[r²SCAN] Pd3Tl2Se2 [R-3m]: lattice parameter a = 5.848 Å, c = 15.09 Å [experimental value: a = 5.774, c = 14.781 Å (diffraction)]
[BLYP] CeRu2Si2 [I4/mmm]: lattice parameter a = 4.275 Å, c = 9.942 Å [experimental value: a = 4.19, c = 9.78 Å]